First-principles data

Calculations on holes in Ca(OH)2 (P21/c) with r²SCAN + spin-orbit coupling yield a maximum power factor divided by relaxation time at 300 K of 25 ×10¹⁰ W/(m K² s), a maximum power factor divided by relaxation time at 600 K of 39 ×10¹⁰ W/(m K² s) and a maximum power factor divided by relaxation time at 900 K of 42 ×10¹⁰ W/(m K² s).

With r2SCAN, we obtain for Y6C2Te3S (C2/m) a width of the energy range where the principal components of Re ε differ in sign of 0.44 eV and an average imaginary part of the interband relative permittivity (800–2500 nm) of 1.0.

Calculations on KHgBiBr3Cl3 (P1) with MACE-MPA-0 (machine-learned potential) yield a softest optical mode frequency at q = 0 (negative if unstable) of 20.07 cm-1.

With RPA+ on HSE06's orbitals, we obtain for migration of the S(O)–Vac(O) pair in wurtzite zinc monoxide (q=+2) (remark: this method missed its lab check) a migration energy barrier Em within the (0 0 1) plane of 1.63 eV.

Calculations on AgCu2GaS4 (Pmn21, #31) with r2SCAN yield an elastic stiffness constant C11 of 104 GPa, an elastic stiffness constant C12 of 69.0 GPa, an elastic stiffness constant C13 of 59.7 GPa, an elastic stiffness constant C22 of 97.5 GPa, an elastic stiffness constant C23 of 56.8 GPa and an elastic stiffness constant C33 of 143 GPa.

Calculations on Ra2HgO2Br2 (C2/m, #12) with r²SCAN+rVV10 yield an E_hull of 0.0 meV per atom, an E_coh of 3.97 eV atom⁻¹, a mass density of 7.24 g/cm³ and a formation energy with SOC of -2.147 eV atom⁻¹.

Calculations on Tl2PuS3 (P21/m, #11) with r²SCAN+rVV10 shifted to the HSE06 gap yield a calculated energy difference ΔE (absorption onset minus band gap) of 0.15 eV, a direct-transition absorption onset at α = 10 × 10⁴ cm⁻¹ of 1.63 eV, an optical absorption coefficient for vertical transitions at a wavelength of 589 nm of 23 per μm and a η_max of an ideal 0.5 μm thick solar cell (direct transitions only) of 26.7 %.

Calculations on AgSiF5(010) (C2/c, #15) (terminated by 2 F, with Ag beneath, from the bulk band edges) with HSE06 yield a surface IP of 8.47 eV.

Calculations on AgIn2Te4 (I-4) with r²SCAN+rVV10 yield a ħω_p of 2.65 eV, a √⟨v_F²⟩ of 3.88 ×10⁵ m/s, a ρ0λ product of 28.5 ×10⁻¹⁶ Ω m², a lowest Drude plasma frequency of 2.59 eV, a largest principal plasma frequency of 2.77 eV and a figure of merit ρλ along the optimal transport axis of 27.1 ×10⁻¹⁶ Ω m².

With r2SCAN, we obtain for Fe5IrPt4 (Pmmm, #47) a 3d-projected local density of states at the Fermi level per eV per iron atom of 0.45, a 5d-projected local density of states at the Fermi level per eV per iridium atom of 0.34 and a 5d-projected local density of states at the Fermi level per eV per platinum atom of 0.21.

Calculations on the β-Ga2O3/β-In0.25Al0.75GaO3 heterojunction, (−201) orientation, at the in-plane lattice constant of β-In0.25Al0.75GaO3 with a dielectric-dependent hybrid + spin-orbit coupling yield a conduction band step from β-Ga2O3 to β-In0.25Al0.75GaO3 of 0.546 eV, a calculated Eg(β-Ga2O3) of 5.04 eV and a calculated Eg(β-In0.25Al0.75GaO3) of 5.52 eV.

When K (Im-3m) is measured, the volume is 75.62 Å³/atom (diffraction). Calculations on elemental potassium (K) (Im-3m, #229) with revPBE+D3 yield an atomic volume of 70.8 A^3/atom.

With HSE06, we obtain for a Ga(Si) center (6-fold site) in Zr2Ni12Si7 (P-3, #147) (site fraction 1/14) a ΔE_sub of 0.17 eV.

With r²SCAN+rVV10, we obtain for CsRbNbI6 (C2, #5) a CBM effective mass of 2.20 m₀.

Calculations on hole carriers in ordered Mg0.25Zn0.75Te (I-42m, #121) with r²SCAN + spin-orbit coupling yield a 900 K Seebeck coefficient when doped to 1e+18 carriers per cubic centimeter of 632 μV K⁻¹, a 900 K Seebeck coefficient when doped to 1e+19 carriers per cubic centimeter of 435 μV K⁻¹, a 900 K Seebeck coefficient when doped to 1e+20 carriers per cubic centimeter of 244 μV K⁻¹ and a 900 K Seebeck coefficient when doped to 1e+21 carriers per cubic centimeter of 96 μV K⁻¹.

With r2SCAN, we obtain for Sc2NiPt (Amm2, #38) a R at λ = 450 nm of 50 %, a R at λ = 550 nm of 56 %, a R at λ = 633 nm of 56 % and a R at λ = 650 nm of 56 %.

With PBEsol, we obtain for NbRu5Si4 (P4/mmm, #123) an E_f of -0.65 eV atom⁻¹.

Calculations on La4Ag3Zn (P4/mmm, #123) with r2SCAN yield a rigidity modulus of 20.1 GPa, a Young's modulus E of 53.6 GPa, a Poisson's ratio of 0.33, a mass density of 7.15 g/cm³, a bulk modulus of 53.3 GPa and a universal anisotropy index A^U of 0.43.

Calculations on GaAlO3 (Pna21, #33) (absolute temperature 600 K) with r2SCAN yield a median mean free path of heat carriers of 3.9 nm, a median group velocity of heat-carrying phonons of 3.7 km s⁻¹ and a median phonon scattering time for heat-carrying modes of 0.96 ps.

With r2SCAN, we obtain for Rb2BeF4 (Pnma) a Rb rms displacement from equilibrium along a, ⟨u_a²⟩^(1/2), at 298 K of 0.128 Å, an rms displacement of Rb along the b axis at 298 K of 0.135 Å, an rms displacement of Rb along c at 298 K of 0.136 Å, a Be rms displacement from equilibrium along a, ⟨u_a²⟩^(1/2), at 298 K of 0.113 Å, an rms displacement of Be along the b axis at 298 K of 0.117 Å and an rms displacement of Be along c at 298 K of 0.115 Å.

With r2SCAN, we obtain for Y2TiRuSi2 (P-4m2, #115) an interband ε2 at 3 eV of 13 and an interband ε2 at 5 eV of 8.1.

Calculations on PtSi2O6 (P21/c) with r2SCAN yield a magnetic moment of 0.00 μB/atom.

Calculations on Pb3Zn3SeTe5 (P3m1, #156) (at a pressure of 1.5 GPa) with SOGGA yield an atomic volume of 32.0 A^3/atom.

Calculations on MgBe2P2 (P-3m1, #164) with r2SCAN yield an E_hull of 0.0 meV per atom, an E_coh of 3.79 eV atom⁻¹ and a mass density of 2.43 g/cm³.